Computed values

According to r2SCAN, Fe8Co7Rh3 in P4/mbm has a crystal density of 8.96 g/cm^3, a formation energy ΔEcp relative to the most competing phases of 15 meV/atom, an atomisation energy per atom of 5.00 eV/atom and a total density of states (TDOS) at EF of 0.52 per eV per atom.
At the r2SCAN+rVV10 level, Cs6PtS2 in P-62m shows a crystal density of 5.03 g/cm^3, a formation energy ΔEcp relative to the most competing phases of 9 meV/atom and an atomisation energy per atom of 2.76 eV/atom.
According to r2SCAN, Cu3TiTe2S2 in Cmm2 has a crystal density of 5.06 g/cm^3, a formation energy ΔEcp relative to the most competing phases of 58 meV/atom, an atomisation energy per atom of 3.93 eV/atom and a total density of states (TDOS) at EF of 0.56 per eV per atom.
At the r2SCAN level, CsHgS in I4/mmm shows a crystal density of 4.25 g/cm^3.
At the PBE level, ErNiGe in Pnma shows a crystal density of 9.46 g/cm^3, a formation energy ΔEcp relative to the most competing phases of -47 meV/atom and a total density of states (TDOS) at EF of 0.56 per eV per atom.
At the r2SCAN level, Li5Mg4SiAs3 in P-43m shows a crystal density of 2.63 g/cm^3, a formation energy ΔEcp relative to the most competing phases of 57 meV/atom and an atomisation energy per atom of 2.81 eV/atom.
At the r2SCAN+U level, K2LiCrF6 in P4/mmm shows a crystal density of 3.26 g/cm^3 and a formation energy ΔEcp relative to the most competing phases of 58 meV/atom.
According to r2SCAN, BaAg2Sb4 in Fddd has a crystal density of 6.20 g/cm^3, a formation energy ΔEcp relative to the most competing phases of 92 meV/atom, an atomisation energy per atom of 2.88 eV/atom and a total density of states (TDOS) at EF of 0.08 per eV per atom.
At the r2SCAN+rVV10 level, ScOs2Sb in Fm-3m shows a crystal density of 14.14 g/cm^3, a formation energy ΔEcp relative to the most competing phases of 346 meV/atom, an atomisation energy per atom of 6.27 eV/atom and a total density of states (TDOS) at EF of 0.01 per eV per atom.
At the r2SCAN level, K2Li2(SeO3)(SeO4) in P1 shows a crystal density of 2.88 g/cm^3, a formation energy ΔEcp relative to the most competing phases of 45 meV/atom and an atomisation energy per atom of 3.86 eV/atom.
According to r2SCAN+rVV10, LaAlF6 in C2/m has a crystal density of 4.95 g/cm^3, a formation energy ΔEcp relative to the most competing phases of 147 meV/atom and an atomisation energy per atom of 5.75 eV/atom.
At the r2SCAN+rVV10 level, LiCa3Mg in R3m shows a crystal density of 1.49 g/cm^3, an atomisation energy per atom of 2.03 eV/atom and a total density of states (TDOS) at EF of 0.915 per eV per atom.
According to r2SCAN+U, BaFeBO4 in P63 has a crystal density of 4.74 g/cm^3.
At the r2SCAN level, Mg2NiAl in C2/m shows a crystal density of 3.28 g/cm^3, an atomisation energy per atom of 3.12 eV/atom and a total density of states (TDOS) at EF of 0.33 per eV per atom.
At the r2SCAN level, antifluorite K2Se in Fm-3m shows a crystal density of 2.300 g/cm^3, an average nearest-neighbor distance of 3.328 angstrom, a unit-cell parameter a of 7.685 angstrom and an avg. NN distance at the Se site (8 neighbors) of 3.328 angstrom. In the lab, it shows a density of 2.29 g/cm³ (cubic, 298 K) and a = 7.692 Å (antifluorite).
According to r2SCAN+rVV10, Rb2GeAs2 in Ibam has a crystal density of 3.97 g/cm^3 and an atomisation energy per atom of 2.89 eV/atom.
At the r2SCAN+D4 level, PSeBr in P21/c shows a crystal density of 3.69 g/cm^3 and a formation energy ΔEcp relative to the most competing phases of 20 meV/atom.
At the r2SCAN+rVV10 level, PbHfO3 in Pnma shows a crystal density of 9.85 g/cm^3 and an atomisation energy per atom of 6.38 eV/atom.
At the PBE level, TaBe in Pm-3m shows a crystal density of 11.77 g/cm^3, an atomisation energy per atom of 5.82 eV/atom and a total density of states (TDOS) at EF of 0.76 per eV per atom.
At the r2SCAN+rVV10 level, Ti3Rh in Pm-3n shows a crystal density of 6.56 g/cm^3, an atomisation energy per atom of 5.56 eV/atom and a total density of states (TDOS) at EF of 0.963 per eV per atom.
At the r2SCAN level, KCaSb in P4/nmm shows a crystal density of 2.85 g/cm^3, a formation energy ΔEcp relative to the most competing phases of -77 meV/atom and an atomisation energy per atom of 2.82 eV/atom.
According to r2SCAN+rVV10, Rb2AsS3 in C2/m has a crystal density of 2.83 g/cm^3, a formation energy ΔEcp relative to the most competing phases of 48 meV/atom and an atomisation energy per atom of 3.25 eV/atom.
According to r2SCAN, Rb2ScInO4 in P-3m1 has a crystal density of 5.44 g/cm^3, a formation energy ΔEcp relative to the most competing phases of 4 meV/atom and an atomisation energy per atom of 4.74 eV/atom.
At the r2SCAN+U level, Y2VO5 in C2/c shows a crystal density of 4.56 g/cm^3 and a formation energy ΔEcp relative to the most competing phases of 68 meV/atom.
At the r2SCAN+rVV10 level, CsAu4Cd4 in P4/mmm shows a crystal density of 10.91 g/cm^3, an atomisation energy per atom of 2.53 eV/atom and a total density of states (TDOS) at EF of 0.32 per eV per atom.
At the r2SCAN level, TlTaF6 in Fm-3m shows a crystal density of 3.95 g/cm^3, a formation energy ΔEcp relative to the most competing phases of 31 meV/atom and an atomisation energy per atom of 5.09 eV/atom.
At the PBE level, Re2Si in I4/mmm shows a crystal density of 16.13 g/cm^3, a formation energy ΔEcp relative to the most competing phases of 3 meV/atom, an atomisation energy per atom of 6.96 eV/atom and a total density of states (TDOS) at EF of 0.42 per eV per atom.
According to r2SCAN+U, NiMn2TiO6 in R3 has a crystal density of 5.12 g/cm^3 and a formation energy ΔEcp relative to the most competing phases of 30 meV/atom.
According to r2SCAN+U, La2CuFeO6 in R-3 has a crystal density of 6.82 g/cm^3.
At the r2SCAN level, Mg2Pd4GeSi in P4/mmm shows a crystal density of 8.09 g/cm^3, a formation energy ΔEcp relative to the most competing phases of 73 meV/atom, an atomisation energy per atom of 4.12 eV/atom and a total density of states (TDOS) at EF of 0.36 per eV per atom.
At the r2SCAN level, VCoSb in F-43m shows a crystal density of 7.84 g/cm^3, a formation energy ΔEcp relative to the most competing phases of 53 meV/atom, an atomisation energy per atom of 4.16 eV/atom and a total density of states (TDOS) at EF of 0.96 per eV per atom.
At the PBEsol level, Sb in Pm-3m shows a crystal density of 7.032 g/cm^3, an average nearest-neighbor distance of 3.064 angstrom, a unit-cell parameter a of 3.064 angstrom and an avg. NN distance at the Sb site (6 neighbors) of 3.064 angstrom. Experimentally, Sb (Pm-3m) has a = 3.16 Å (diffraction). Experimentally, Sb (A7, R-3m) has a density of 6.62 g/cm³.